Calculations on half-Heusler ScPdSb (space group F-43m, #216) with optB88-vdW yield a V/N of 21.9 A^3/atom. Calculations on Rh5PtB6 (space group R32, #155) (biaxial ε∥ = -1%, (0001) plane) with MACE-MPA-0 (machine-learned potential) yield a V/N of 10.3 A^3/atom. Calculations on RbLi2SbS4 (space group I-42m, #121) with DFT-r2SCAN yield a V/N of 25.1 A^3/atom. Measurements on Rh (Fm-3m) find a volume of 13.75 Å³/atom (diffraction). Calculations on Rh (elemental rhodium) with r2SCAN+rVV10 yield a V/N of 13.7 A^3/atom.